Computed values

## trigonal BaHfSb2O8 (P-3m1, no. 164)
r2SCAN results
formation energy per atom: -2.29 eV atom⁻¹

## tetragonal CaPdIn6 (P4/mmm, no. 123)
r2SCAN results
Ca-site V_zz: 1.37 ×10²¹ V/m²
quadrupole asymmetry parameter for calcium: 0.00
Ca quadrupolar coupling constant C_Q (absolute value): 1.35 MHz
highest nuclear quadrupole resonance frequency of calcium: 0.289 MHz
Pd-site V_zz: -0.91 ×10²¹ V/m²
quadrupole asymmetry parameter for palladium: 0.00

## orthorhombic MgBeGa (Pnma, no. 62), (1 1 0)-oriented surface
r2SCAN results
surface energy: 1.03 J m-2

## Imm2 SrSi6N8(100) on Pmn21 Ag3PS4(100)
r2SCAN+rVV10 results
work of separation W_sep: 0.94 J m-2
shortest interatomic distance across the interface: 2.11 Å
interface dipole potential step ΔV: 0.48 eV

## monoclinic Ga2TeSSe (Cc, no. 9)
PET-OMat-S (machine-learned potential) results
V/N: 30.2 Å^3/atom

## AgBr (P42/mnm)
BLYP results
remark: without LO-TO splitting
top zone-centre optical mode: 126 cm⁻¹
experiment: AgBr (Fm-3m): highest zone-centre phonon 79 cm⁻¹ (290 K, far-infrared reflection)

## Sr3Co2O6 (C2/m)
r2SCAN+U results
calculated density: 5.29 g/cm^3

## anti-ReO3-type Na3N, substitutional C impurity at the N site, 1 in 8
r2SCAN results
cell length a: 4.737 Å
average of the 6 shortest interatomic distances from the doping site: 2.439 Å
change in average atomic volume: 1.768 %

## orthorhombic ScWCr (Imma, no. 74)
r2SCAN results
largest spin magnetic moment in an atom-centered sphere: 2.51 μB
energy by which the best altermagnetic configuration is favored over the best non-altermagnetic one: -27 meV per magnetic atom

## orthorhombic TiO2 (Pnma, no. 62), (0 0 1)-oriented surface, 9.0 Å film
HSEsol results
valence band maximum below the vacuum level: 7.68 eV
experiment: TiO2 (P42/mnm): surface ionisation energy 7.36 eV (single crystal, (001) face, photoelectron spectroscopy)

## orthorhombic RuZn5 (Immm, no. 71)
r2SCAN results
450 nm reflectance: 46 %
550 nm reflectance: 42 %
633 nm reflectance: 43 %
650 nm reflectance: 44 %

## α-MoO3 (Pnma, no. 62), on the r2SCAN+rVV10 structure
B3LYP results
remark: it relaxed far from the starting structure
computed minimum direct band gap: 4.56 eV
experiment: MoO3 (orthorhombic alpha-MoO3, Pnma): smallest direct gap 3.2 eV (nanostructure, diffuse reflectance spectroscopy)

## tetragonal Mn2Ni9Te (P4/mmm, no. 123)
r2SCAN results
Mn local moment: 3.58 μB
Te local moment: 0.05 μB

## CaYCo4Ge4 (P4/mmm)
r2SCAN results
electron occupation of the 4p subshell per germanium atom: 3.2
occupied Ge 4p band centre relative to E_F: -3.52 eV

## PdF4 (P212121)
HSE06 results
computed E_g: 2.77 eV

## Ir2PdSi2 (P4/mbm), (100) surface, 14.0 Å film
BLYP results
density of electronic states g(E) within roughly 0.2 eV on either side of the Fermi level: 0.408 states/eV per atom